First-principles data

* tetragonal CaLi2Se4Si (space group I-4, no. 82): r²SCAN+rVV10 atomic volume 25.7 Å³ per atom
* monoclinic GeS3Sn (space group Cc, no. 9): DD-r²SCANH with spin-orbit coupling difference between the lowest direct and fundamental band gaps (E_dir − E_g) in DD-r2SCANH 0.00 eV
* hexagonal BaBiPd (space group P-6m2, no. 187): r2SCAN meta-GGA atomic volume 31.8 Å³ per atom
* hexagonal H3ScTe3Y2 (space group P-62m, no. 189): r²SCAN+rVV10 density ρ 6.10 g/cc, ΔE vs. competing phases 13 meV per atom, atomisation energy per atom 4.31 eV atom⁻¹
* calcite-type aluminum orthoborate: DFT (PBEsol) C33 329.0 GPa, C44 113.7 GPa, Poisson's ratio (Hill) 0.230, aggregate compressional wave velocity V_P 10.66 km s⁻¹, v_t (polycrystal) 6.318 km s⁻¹, elastic-constant Debye temperature T_D 1044 K
* orthorhombic Br3Cu2Tl (space group Cmcm, no. 63): r2SCAN meta-GGA density ρ 5.80 g/cc, atomisation energy per atom 2.87 eV atom⁻¹
* orthorhombic HfNiSb (space group Pnma, no. 62): r2SCAN meta-GGA density ρ 11.42 g/cc, ΔE vs. competing phases 108 meV per atom, atomisation energy per atom 5.06 eV atom⁻¹, DOS at the Fermi level 0.48 per eV per atom
* LaTaF8 (space group P422): DD-r²SCANH with spin-orbit coupling difference between the lowest direct and fundamental band gaps (E_dir − E_g) in DD-r2SCANH 0.06 eV
* hexagonal Pb2W (space group P6222, no. 180), -1% (0001) biaxial strain: EAM (force field) atomic volume 25.6 Å³ per atom
* rhombohedral AgAs2NaTe4 (space group R-3m, no. 166): HSE06 hybrid DFT calculated E_g^dir 0.72 eV
* cubic yttrium dialuminide (space group Fd-3m, no. 227): PET-OMAD-S (machine-learned potential) bulk modulus 74 GPa; vs experiment: bulk modulus = 80 GPa
* monoclinic ordered Hf0.5Zr0.5F4 (space group C2, no. 5): rev-vdW-DF2 net magnetic moment μ 0.00 μ_B/atom
* M'-LuTaO4 (space group P2/c), no spin: r2SCAN meta-GGA atomic volume 11.9 Å³ per atom; vs experiment: LuTaO4 (P2/c): volume = 11.92 Å³/atom (diffraction)
* CsCl-type MgRh: r2SCAN meta-GGA atomic volume 14.8 Å³ per atom; vs experiment: volume = 14.88 Å³/atom (diffraction)
* LuZnSi (space group I-4m2): r2SCAN meta-GGA density ρ 8.03 g/cc, ΔE vs. competing phases 50 meV per atom, atomisation energy per atom 4.07 eV atom⁻¹, DOS at the Fermi level 0.38 per eV per atom
* orthorhombic AgAuBa2Pb6 (space group Amm2, no. 38): r2SCAN meta-GGA frequency of the lowest-lying optical mode 23 1/cm, maximum zone-center phonon frequency without the nonanalytic correction 132 1/cm, Ba vibrational wavenumber (in phase with its own images) 56 1/cm
* orthorhombic In4IrNa (space group Fmmm, no. 69), spin polarization neglected: r2SCAN meta-GGA E_f -0.19 eV atom⁻¹
* (211)-oriented L21 AlAu2Sc surface: r2SCAN meta-GGA E_surf 1.22 J/m²
* La2Ge2Te (space group R-3m): DFT (PBEsol) density ρ 6.76 g/cc, DOS at the Fermi level 0.44 per eV per atom
* trigonal Hf2N2O (space group P-3m1, no. 164): DFT (PBE) density ρ 11.01 g/cc, atomisation energy per atom 7.31 eV atom⁻¹
* monoclinic Ag2F7K (space group C2, no. 5): DFT (PBEsol) net magnetic moment μ 0.00 μ_B/atom
* K2Te (space group Fm-3m), +1% uniaxial strain along [001]: DFT (PBEsol) lowest optical phonon frequency at Γ (imaginary shown as negative) 105.3 1/cm
* rhombohedral AlAuGeTe3 (space group R3m, no. 160): r²SCAN+rVV10 (remark: without LO-TO splitting) top zone-centre optical mode 368 1/cm
* Zr2Pd2In (space group P42/mnm): r2SCAN meta-GGA density ρ 8.80 g/cc, atomisation energy per atom 5.12 eV atom⁻¹, DOS at the Fermi level 0.58 per eV per atom
* orthorhombic CaClF3 (space group Amm2, no. 38): HSE06 hybrid DFT calculated E_g^dir 4.47 eV
* Zr2N2Se (space group P-3m1): r²SCAN+rVV10 density ρ 6.31 g/cc, atomisation energy per atom 6.78 eV atom⁻¹
* B1 niobium carbide: DFT (PBE) C44 168.1 GPa, Poisson's ratio (Hill) 0.225, aggregate compressional wave velocity V_P 8.610 km s⁻¹, v_t (polycrystal) 5.131 km s⁻¹, elastic-constant Debye temperature T_D 754.6 K; vs experiment: C44 = 150 GPa (rock salt, single crystal), Poisson's ratio = 0.21 (fcc), Debye temperature = 761 K (NaCl type, calorimetric)
* orthorhombic magnesium orthovanadate (space group Cmce, no. 64): r2SCAN meta-GGA density ρ 3.52 g/cc, ΔE vs. competing phases -28 meV per atom, atomisation energy per atom 5.70 eV atom⁻¹; vs experiment: density = 3.473 g/cm³ (orthorhombic, calculated from unit cell, X-ray)
* monoclinic BiS2SbTe (space group Cm, no. 8): HSE06@PBE calculated energy band gap 1.38 eV
* monoclinic H2Si2CO3 (space group C2, no. 5): DFT (PBE) E_f -1.65 eV atom⁻¹
* hexagonal AuCuO2 (space group P63/mmc, no. 194): r2SCAN meta-GGA density ρ 10.37 g/cc, atomisation energy per atom 3.74 eV atom⁻¹, DOS at the Fermi level 0.30 per eV per atom
* rhombohedral Cr3O6V (space group R3, no. 146): r²SCAN+U density ρ 5.12 g/cc, ΔE vs. competing phases 5 meV per atom